Calculations on a S-for-F substitution in LiAsF6 (lithium hexafluoroarsenate(V)) [R-3, rhombohedral] with HSE06 (remark: further charges may be stable) yield a (0/-1) level relative to the valence band maximum of 6.03 eV and a (0/-1) level's depth below the conduction band minimum of 2.34 eV.
With r²SCAN, we obtain for Cu1 F6 Sc1 Tl1 [C2, monoclinic] a conduction-band density-of-states effective mass of 18 m0, a NC (300 K) of 1.9e+21 cm⁻³, an energy separation to the next conduction band of the same spin of 3.32 eV, an energy offset to the CBM of the other spin channel of 3.34 eV, a density-of-states mass md* for holes of 17 m0 and an effective valence band density of states (300 K) of 1.8e+21 cm⁻³.
Calculations on C3 Ga1 Zr4 [P6_3/mmc, hexagonal] with r²SCAN yield an elastic stiffness constant C11 of 361 GPa, an elastic stiffness constant C12 of 86.6 GPa, an elastic stiffness constant C13 of 83.4 GPa, an elastic stiffness constant C33 of 294 GPa and an elastic stiffness constant C44 of 118 GPa.
Calculations on rhombohedral barium metatitanate (ε_[11-20] = +0.75%, uniaxial) with SevenNet-l3i5 (machine-learned potential) yield a mean atomic volume of 13.6 Å³ per atom. Experiment gives unstrained BaTiO3 (R3m) a volume of 12.84 Å³/atom (diffraction).
With r²SCAN, we obtain for AgAlSeS [Cc] a frequency ω of the strongest infrared-active mode of 434 cm^-1, an integrated intensity of the strongest infrared absorption band of 365 km/mol, a total integrated IR intensity of 1284 km/mol and a maximum polar-mode LO frequency ωLO of 478 cm^-1.
Calculations on CaLa2Cu2O7 [I4/mmm] with r²SCAN yield a largest sphere-integrated spin magnetic moment of 0.67 Bohr magnetons.
With r²SCAN+rVV10, we obtain for C6H6BNO4 [P2_1/c, monoclinic] a splitting of the top two valence bands of 0.00 eV.
Calculations on non-crystalline Si-Li-O (cation ratio Si:Li = 71:29) with r²SCAN+rVV10 (remark: a learned potential made the glass) yield a harmonic phonon specific heat at 500 K of 1.09 kJ/(kg K) and a harmonic phonon specific heat at 600 K of 1.16 kJ/(kg K).